Simulation summary

1. orthorhombic ordered Mg₀.₅Hg₀.₅S (Pmc2₁, No. 26): GGA-PBEsol (remark: without LO-TO splitting) ω_max(Γ) 350 cm⁻¹
2. tetragonal Mg₂La₂Pd (I4/mmm, No. 139): r²SCAN (remark: without LO-TO splitting) ω_max(Γ) 220 cm⁻¹
3. orthorhombic Hf₂NiSi₂ (Immm, No. 71): HSE (remark: without LO-TO splitting) ω_max(Γ) 391 cm⁻¹
4. cubic Y₂Si₂O₇ (Fd3̄m, No. 227): GGA-PBEsol (remark: without LO-TO splitting) ω_max(Γ) 757 cm⁻¹
5. Ti2CuAl (Pmmm): PET-OMAD-S (machine-learned potential) (remark: without LO-TO splitting) ω_max(Γ) 332 cm⁻¹
6. orthorhombic HgZn₂SeTe₂ (Imm2, No. 44), uniaxial [010] strain of +1%: HSE (remark: without LO-TO splitting) ω_max(Γ) 193 cm⁻¹
7. rock-salt SrO (Fm-3m), +3.6% shear strain between [001] and [110]: N12 (remark: without LO-TO splitting) ω_max(Γ) 201 cm⁻¹ [measured: unstrained SrO (Fm-3m): highest zone-centre phonon 224.2 cm⁻¹ (TO mode)]
8. hexagonal Rh₆Sn₄B (P6₃/mmc, No. 194): r²SCAN (remark: has imaginary modes; without LO-TO splitting) ω_max(Γ) 641 cm⁻¹
9. orthorhombic CaIr₂O₆ (Pnma, No. 62): r²SCAN (remark: without LO-TO splitting) ω_max(Γ) 677 cm⁻¹
10. trigonal LiSrNiF₆ (P3̄1c, No. 163): r2SCAN+U (remark: without LO-TO splitting) ω_max(Γ) 577 cm⁻¹
11. tetragonal LaVO₄ (I4₁/a, No. 88), under 1.5 GPa: GGA-PBEsol (remark: without LO-TO splitting) ω_max(Γ) 841 cm⁻¹ [measured: LaVO4 (monazite, P21/c) at ambient pressure: highest zone-centre phonon 881 cm⁻¹ (infrared)]
12. tetragonal Ba₂HfS₂Se₂ (I4/mmm, No. 139): r²SCAN (remark: without LO-TO splitting) ω_max(Γ) 343 cm⁻¹